Calculated properties

Cr2Te2ICl (Pmm2) / r2SCAN+rVV10 / Cl NQCC (absolute value) 17.4 MHz / highest NQR transition frequency for Cl 9.54 MHz
hexagonal FeInO3 (P63/mmc) / r2SCAN+U / conduction-band effective mass parallel to the ab plane 2.0 m_e / electron effective mass m_e* along the c direction 31 m_e
PtSe (P42/mmc) / HSE06+SOC / S_a (undoped, 600 K) -191 μV K⁻¹ / S_a (undoped, 900 K) -136 μV K⁻¹ / Seebeck coefficient S_c of the undoped material at 600 K 377 μV K⁻¹ / Seebeck coefficient S_c of the undoped material at 900 K 180 μV K⁻¹
TiSi(210) on Ca4P2O(001) / r2SCAN+rVV10 (remark: this method failed a lab check: work of separation) / work of separation (WoS) 1.09 J/m²
C36 ScFe2 (P63/mmc) / r2SCAN / smallest iron–iron separation d_min 2.48 Å / closest Sc–Fe contact distance 2.92 Å
CaRh2GaP (I4mm) / r2SCAN / Ca 3d projected DOS at the Fermi level (states/eV per Ca atom) 0.18 / Rh 4d projected DOS at the Fermi level (states/eV per Rh atom) 0.28 / Ga 4s projected DOS at the Fermi level (states/eV per Ga atom) 0.046 / Ga 4p projected DOS at the Fermi level (states/eV per Ga atom) 0.17 / P 3p projected DOS at the Fermi level (states/eV per P atom) 0.22
Ir4Sb3AsTe4 (Cm) / PBEsol / volume 22.2 Å3/atom
MnScInSe3 (P21/m) / r2SCAN / T_CW -1100 K
ScPtCo2 (P4/mmm), moments aligned in the same direction / TM / density of states N(E) averaged over approximately E_F ± 0.4 eV 0.795 states/eV per atom / electron spin polarization in an energy window around E_F -77.75 % / highest spin magnetic moment among all atomic sites 1.515 μ_B
UTa2O7 (Imma), point defect V_{O}⁰, under oxygen-rich conditions / r2SCAN+U / formation energy 5.29 eV
Mg4ZnSeTe4 (Cm), +1.5% biaxial strain in the (001) plane / r2SCAN (remark: doubtful) / hole effective mass (harmonic mean over directions) 0.453 m_e
Sn2TaS2 (P63/mmc) / r2SCAN+rVV10 / density of states at the Fermi energy 0.36 per eV per atom
Lu2Rh3Ge (R-3m) / PBEsol (remark: without LO-TO splitting) / highest phonon wavenumber at q = 0 (without LO–TO splitting) 317 cm^-1
Sn2Te3 (Pnma), (001) surface / r2SCAN+rVV10 (remark: perhaps lowered by a distortion) / specific surface energy 0.40 J/m²
bcc Au, (311) surface, 9.3 Å thin film / r2SCAN+SOC / theoretical E_gap 0.00 eV; vs experiment: bulk Au (Fm-3m): band gap 0 eV (a metal, no gap)
AlB6As7 (R3) / GFN1-xTB (tight binding) / theoretical direct band gap 2.192 eV
Ag2MgSnSe4 (I-4), (001) surface, terminated by a half layer of AgMg over 2 Se / r2SCAN+rVV10 / averaged surface energy E_surf 0.51 J/m² / E − E_VBM of occupied surface states 0.30 eV / tensile surface stress averaged over both faces and all in-plane directions 0.2 N/m
cubic Laves phase NdPt2 / BEEF-vdW / formation enthalpy -1.03 eV per atom; vs experiment: formation enthalpy -293.8 kJ/mol, or -1.015 eV/atom (powder, direct synthesis calorimetry)
Rh4Ga2Al3 (I4/mmm), (103) surface / r2SCAN / specific surface energy 1.39 J/m²
MoReS4 (Cm), sheet, 1 layer / rVV10 / formation enthalpy -0.61 eV per atom
BaZnGeS4 (P21/m) / PET-OMAD-S (machine-learned potential) / formation enthalpy -0.97 eV per atom
Nb6Pd7Al16 (Fm-3m), (100) surface / r2SCAN+rVV10 / WF 4.56 eV
monoclinic HfO2 (P21/c), In_{Hf}-Y_{Hf} pair / r2SCAN / E_b for In_{Hf}⁻¹ + Y_{Hf}⁻¹ → (In_{Hf}–Y_{Hf})⁻² (energy released on pairing) -0.16 eV
CsRu(PO4)2 (P-3) / r2SCAN / closest P–O contact distance 1.48 Å / closest Ru–O contact distance 1.93 Å / closest Cs–O contact distance 3.13 Å